Computed values

When ordered In0.5Ga0.5P in P3m1 (+3.6% axial strain in the [0001] direction) is calculated with DFT (PBEsol), the volume is 23.1 Å³/atom.
We ran DFT-LDA on NaNbN2 in R-3m and found that its volume is 11.5 Å³/atom.
When RbI2Br in Pnma is calculated with r2SCAN+rVV10, the volume is 39.1 Å³/atom.
We ran r2SCAN meta-GGA on CuInGeSe4 in I-4 and found that its volume is 25.0 Å³/atom.
When TiMoC in R3m is calculated with SevenNet-l3i5 (machine-learned potential), the volume is 12.7 Å³/atom.
When KSiBO4 in P6_3 is calculated with HSE06 hybrid DFT, the volume is 11.7 Å³/atom.
When SrMgBiH in R-3m is calculated with DFT (PBEsol), the volume is 25.9 Å³/atom.
We ran rigid-ion Morse (force field) on Mg2SiO4 in Fd-3m (at 2.5 GPa) and found that its volume is 9.6 Å³/atom. In experiments on Mg2SiO4 (Fd-3m) at ambient pressure, the volume is 9.36 Å³/atom (diffraction).